K2RhBr2Cl4 in I4/mmm by r2SCAN -> T_C 120 K, mean-field transition temperature T_MF 157 K, Θ_CW 157 K, magnon bandwidth 166 meV
Be3 Se4 Zn1 in P-43m, selenium monovacancy, optimal growth conditions for forming the defect by r2SCAN with HSE06 band edges (remark: further charges may be stable) -> formation energy (E_F = E_g/2) 2.55 eV
NiSi2(111)/monolayer MoSSe (S side down) contact by r2SCAN+rVV10 with HSE06 band edges (remark: this method failed a lab check: a barrier's change between two contacts, against spectra) -> n-type barrier height 0.326 eV, p-type barrier height 1.621 eV
Br2 Eu2 Te1 in R-3m by r2SCAN+rVV10 -> minimum interlayer atom–atom distance 3.96 angstrom
Au1 Ba1 Gd1 Te3 in Cmcm by r2SCAN+rVV10 -> Gd quadrupolar coupling magnitude 130 MHz, max. NQR freq. (Gd) 73.7 MHz
BiMoF6 in R-3 by r2SCAN+U shifted to the HSE06 gap -> photon energy at which the direct absorption coefficient reaches 1 μm⁻¹ 3.86 eV, calculated optical absorption onset relative to E_g 0.33 eV, photon energy at which the direct absorption coefficient reaches 10 μm⁻¹ 5.89 eV, direct-transition absorption coefficient α(589 nm) 0.00 per μm, limiting efficiency of a 0.5-micrometre-thick solar cell based on the direct absorption spectrum 0.2 %
Al3 Pt1 Rh1 Ru1 in Amm2, (001) in-plane biaxial strain of +3%, no out-of-plane cell relaxation by PET-OMAD-S (machine-learned potential) -> min. optical phonon freq. at Γ (imag. as negative) 99.98 cm⁻¹
Ga1 Mn1 Pd1 Rh1 in I-4m2 by r2SCAN -> formation energy -0.65 eV/atom
As12 Rh4 Sr1 in Im-3 by r2SCAN -> temperature coefficient of resistance (TCR) at room temperature 0.37 % per K, ρ(77 K) 22 uOhm cm, resistivity of a 8 nm nanowire along the most favorable of the three axes at room temperature 190 uOhm cm, current-weighted carrier mean free path ℓ (300 K) 3.3 nm, Drude lifetime τ_D at room temperature 6.7 fs, electronic thermal conductivity κ_e at room temperature estimated using the Wiedemann-Franz law 4.8 W/m-K
Cl3 Rb1 Yb1 in P63/mmc by r2SCAN+rVV10 -> convex hull distance ΔE_hull 72 meV per atom, cohesive energy 3.90 eV/atom, ρ 4.04 g/cm^3, ΔE_f with SOC -2.475 eV/atom
F6 Ir1 K1 Tl1 in P-31c by r2SCAN -> m_e* in the ab plane 41 m₀
La1 Ni2 Sb2 Sr1 in P-3m1 by r2SCAN -> wavelength of the dip in R(λ) 410 nm, R at the reflectance dip 29 %
Hf3ZrFe4 in I4/mmm, I4/mmm order with 50% unlike pairs by PBEsol (remark: doubtful: two programs disagree under PBEsol) -> formation energy -0.34 eV/atom
Ba2BiSbO6 in Fm-3m, holes by HSE06 + SOC -> S (600 K, doping 1e+18 cm⁻³) 681 μV/K, S (600 K, doping 1e+19 cm⁻³) 483 μV/K, S (600 K, doping 1e+20 cm⁻³) 286 μV/K, S (600 K, doping 1e+21 cm⁻³) 99 μV/K
C5 Hf6 in C2/m by r2SCAN -> electronic density of states at the Fermi level N(E_F) 0.21 per eV per atom
Au1 Ga3 Y4 in Pmm2 by r2SCAN -> reflectivity (450 nm) 35 %, reflectivity (550 nm) 48 %, reflectivity (633 nm) 50 %, reflectivity (650 nm) 50 %
Ni1 Zn13 in C2/m by PBEsol -> volume per atom 13.7 Å3/atom
As2 Pd1 in Pnnm by PET-MAD-S 1.6 (machine-learned potential) -> formation energy -0.32 eV/atom
S4 V1 W1 in Amm2 by r2SCAN+D3(BJ) (remark: without LO-TO splitting) -> highest optical phonon frequency at Γ 449 cm⁻¹
Ac2 Cu2 O5 in C2/m by MACE-MPA-0 (machine-learned potential) -> formation energy -2.26 eV/atom
Y3 Zn2 in Cmmm by HSE06 -> density of states within about 0.2 eV of the Fermi energy 0.833 states/eV per atom
La1 N5 Sr3 W1 in P21/c by r2SCAN -> formation energy -1.20 eV/atom
B1 Rh2 Zn1 in R3m by r2SCAN -> worst-axis resistivity scaling figure of merit ρ_0 × λ 11.2 ×10⁻¹⁶ Ω m²
NiAs-type CrSe by r2SCAN -> worst-axis resistivity scaling figure of merit ρ_0 × λ 45.5 ×10⁻¹⁶ Ω m², spin polarisation of the current 100 %
Cr1 K1 O2 in C2/m, substitutional platinum on the chromium site, 1 of 8 replaced by r2SCAN+SOC -> max. atomic spin moment m_s 2.855 μB, highest atom-resolved orbital moment m_L in absolute value 0.162 μB
Ag2 Lu1 O4 Y3 in Amm2 by PBEsol -> volume per atom 17.4 Å3/atom
Cr1 O1 in P42/mmc, (001) in-plane biaxial strain of -2.4%, no out-of-plane cell relaxation by PBEsol -> mean nearest-neighbour (NN) spacing 1.935 angstrom, shortest O nearest-neighbour distance 1.935 angstrom, first-shell O bond distance (max.) 1.935 angstrom
Ag6 Zn7 in R-3m by r2SCAN -> width of the hyperbolic frequency range 0.00 eV, mean ε2 over 800–2500 nm (interband only, no Drude term) 50
SrTiO3(110) [Pm-3m]/InGaO3(11-20) [P63/mmc] by r2SCAN+rVV10 -> separation work 1.55 J/m^2, minimum interfacial distance 1.91 angstrom, dipole potential step across the interface 0.50 eV
BaCu2O2 in I41/amd by r2SCAN -> volume per atom 16.5 Å3/atom [expt.: volume = 16.48 Å³/atom (diffraction)]
Ho2Si4CN6 in P21/c, C vacancy, in the growth that favours it most by r2SCAN with HSE06 band edges (remark: further charges may be stable) -> defect formation energy ΔH_D,q (q = +4, E_F = E_V) -1.28 eV, defect formation energy ΔH_D,q (q = +3, E_F = E_V) -0.88 eV, defect formation energy ΔH_D,q (q = +2, E_F = E_V) -0.57 eV, defect formation energy ΔH_D,q (q = +1, E_F = E_V) 1.72 eV, defect formation energy ΔH_D,q (q = 0, E_F = E_V) 4.03 eV, defect formation energy ΔH_D,q (q = -1, E_F = E_V) 7.42 eV
KMo2O2(PO4)(P2O7) in C2/c by r2SCAN+U (remark: has imaginary modes; without LO-TO splitting) -> highest optical phonon frequency at Γ 1228 cm⁻¹